Calculated properties

Y₈SbP₃Te₄ (R3̄m) by r2SCAN+rVV10 → imaginary part of the interband dielectric function at 0.5 eV 21, imaginary part of the interband dielectric function at 0.75 eV 4.7, imaginary part of the interband dielectric function at 1 eV 3.5, imaginary part of the interband dielectric function at 1.25 eV 4.4, imaginary part of the interband dielectric function at 1.5 eV 5.5, imaginary part of the interband dielectric function at 2 eV 5.4
hexagonal GaPtMn by r2SCAN → net magnetic moment μ 1.4 μB per atom [measured: saturation moment per atom 1.05 μB (Ni2In type, powder, magnetometry)]
Zn₂CdMgSb₄ (P2₁), temperature: 300, mass of: Cd, mass: 65.4 by Boltzmann equation in r2SCAN, with Cd's mass set to 65.4 → average lattice thermal conductivity at 300 K (BTE, r2SCAN) with the atomic mass of one element changed 1.86 W/m·K, r2SCAN Boltzmann-transport lattice thermal conductivity κl along the best-conducting direction at 300 K after mass substitution on one element 1.95 W/m·K, smallest principal component of the lattice thermal conductivity tensor at 300 K from the Boltzmann transport equation with r²SCAN and a modified mass for one element 1.71 W/m·K, κL,max/κL,min at 300 K (r²SCAN, BTE, mass of one element modified) 1.14, r2SCAN BTE isotope-pure κph at T = 300 K, averaged over directions, with one element assigned a different mass 1.86 W/m·K, r²SCAN BTE mode-averaged phonon linewidth normalized by frequency at 300 K with mass substitution on one element 3.38 %
Ru₃WTi₂Ta₂ (P4/mmm), 4 + 4 superlattice by HISS+SOC → volume 15 Å³/atom
L21 GaRu₂Mn by SOGGA (remark: not the ground state) → net magnetic moment μ 0.5 μB per atom
C9H18N4O6 (P1) by r2SCAN+rVV10 → calculated VBM–CBM gap 5.0 eV
CrVO4-type VInO₄ by r2SCAN + SOC → r2SCAN Eg w/ SOC 3.60 eV
V₂GaO₄ (I4₁/amd) by r2SCAN+U → site magnetic moment (max.) 1.83 μ_B, unsigned degree of spin polarisation at EF 0.00 %
ZnAgAu₂Ti₂Mg₂ (P4̄m2) by HSE06 → calculated VBM–CBM gap 0.0 eV
NaCd2Zn2As3 (R-3m) by r2SCAN + SOC → r2SCAN Eg w/ SOC 0.14 eV
TaRhSr₂O₆ (I4/m), Oᵢ defect by r2SCAN with HSE06 band edges (remark: further charges may be stable) → unpaired-electron count n_unp at a net charge of 0 0.00, unpaired-electron count n_unp at a net charge of -1 1, unpaired-electron count n_unp at a net charge of -2 0.00
FeLa₃Ca (Pm3̄m) by r2SCAN → net magnetic moment μ 0.0 μB per atom